crystal, symmetry, case, functional, result, measured
α-tin, "Fd-3m, No. 227", -, r²SCAN+D4, isotropic shear modulus 26.0 GPa; isotropic Young's modulus 65.3 GPa; isotropic Poisson's ratio 0.254; elastic constant C11 68.2 GPa; elastic constant C12 32.2 GPa; elastic constant C13 32.2 GPa, "C11 69 GPa (cubic, single crystal), C12 29.3 GPa (inelastic neutron scattering); Sn (I41/amd): Poisson's ratio 0.36; Sn (tetragonal (white tin), I41/amd): Young's modulus 53 GPa; Sn (β (tetragonal), I41/amd): shear modulus 20.6 GPa"
Cu10ZnFe4Sn5S20, I-42m, -, r²SCAN, bulk over shear modulus 2.56; longitudinal sound speed 5.06 km/s; transverse sound speed 2.57 km/s; mean sound speed 2.88 km/s; Debye temperature 317 K; minimum lattice thermal conductivity 0.78 W/(m K), -
In6ReO12, "R-3, No. 148", -, HSE, calculated least direct gap 1.56 eV, -
HRhS2, "Pmn21, No. 31", (010) in-plane biaxial strain of -2%, vdW-DF-cx, "energy relative to the unstrained cell 7.364 meV/atom; mean in-plane stress, positive in tension -3.773 GPa", -